DFT results

Compound; Symmetry; Case; Theory; Remark; Volume [Å³ per atom]; expt.
Mg2NbN3; C2/c, No. 15; -; HSE06; -; 10.3; -
Sn3PbSi2; Imm2; +2.4% biaxial strain in the (100) plane; BEEF-vdW; -; 33.3; -
ZnBeO2; I-42d; -; vdW-DF3-opt2; -; 9.1; -
ordered RhIn0.25Al0.75; P4/mmm, No. 123; -2% biaxial strain in the (001) plane; r2SCAN; -; 14.0; -
Ga4NbO8; C2/m; -; SevenNet-0 (machine-learned potential); -; 12.0; -
In2Sn3Br8; C2/m, No. 12; -; r2SCAN+rVV10; -; 35.6; -
Ti4Co7Ni; P2/m; at 20 GPa; HSE06; -; 10.9; -
CuAgAl2O4; R-3m, No. 166; 2 + 2 superlattice; PBEsol; -; 10.5; -
D022 TaNi3; -; -3.6% biaxial strain in the (001) plane; r2SCAN+SOC; -; 11.6; unstrained TaNi3 (I4/mmm): volume = 12.26 Å³/atom (diffraction)
ThAsTe; P4/nmm, No. 129; -; r2SCAN+rVV10; -; 27.3; -
RbTlSc2S4; P-6m2, No. 187; -; PET-MAD-S 1.6+D3(BJ) (machine-learned potential); -; 23.4; -
Cs3Hg2F7; I4/mmm, No. 139; -; r2SCAN; -; 21.0; -
PbTe; P63/mmc, No. 194; +2.4% biaxial strain in the (11-20) plane; GFN1-xTB (tight binding); -; 30.5; unstrained PbTe (Fm-3m): volume = 29.18 Å³/atom (diffraction)
cubic perovskite SrSiO3; -; -; r2SCAN; -; 9.8; SrSiO3 (C2/c): volume = 14.87 Å³/atom (293 K, diffraction)
ordered La4Ge2.5Si0.5; I-4, No. 82; -; r2SCAN; -; 29.6; -
Pd; Fm-3m; -; PBEsol; -; 14.5; volume = 14.71 Å³/atom (diffraction)
CaCu9Zn2; I41/amd; -; r2SCAN; -; 13.6; -
Cs2KAt3; P-3m1, No. 164; -; PET-MAD-S 1.6 (machine-learned potential); doubtful: it relaxed to a cell whose proportions differ from the given one's by over 8%; 58.7; -
orthorhombic Ba2SiO4; Pnma, No. 62; -; r2SCANh; -; 15.9; volume = 15.84 Å³/atom (diffraction)
Cs3Cl2Br; P-3m1, No. 164; -; PBEsol+D3; -; 42.5; -
C10H12F2O2S; P21, No. 4; -; r2SCAN+rVV10; -; 9.2; -
Ca2AlF7; Pnma; -; r2SCAN; -; 12.8; volume = 12.84 Å³/atom (diffraction)
Pb4Sn3S6Se; Cm, No. 8; -2% uniaxial strain along [010]; PBEsol; -; 24.9; -
Au3InBi2; I4/mmm, No. 139; -; LDA; -; 23.6; -
Cs2BaP2O7; P21/c, No. 14; -; r2SCAN; -; 18.8; volume = 18.54 Å³/atom (296 K, diffraction)
Bi-V; -; -; r2SCAN; -; 31.1; Bi (R-3m): volume = 35.39 Å³/atom (diffraction)
Sr2Ca4SeTe5; C2/m, No. 12; -1% uniaxial strain along [010]; r2SCAN; -; 33.0; -
Rb2NaNpSe4; P2/m; -; r2SCAN+rVV10; -; 30.6; -
C16H11BrO; P21/c; at 3 GPa; rVV10; doubtful: the cell isn't fully relaxed; 9.0; C16H11BrO (P21/c) at ambient pressure: volume = 10.64 Å³/atom (153 K, diffraction)
InAlPAs; R3m; -; GFN1-xTB (tight binding); -; 23.7; -
Ca2Au17; R-3m, No. 166; -; r2SCAN; -; 19.6; -
Na3UI2Br6; C2/m, No. 12; -; r2SCAN+U; -; 35.6; -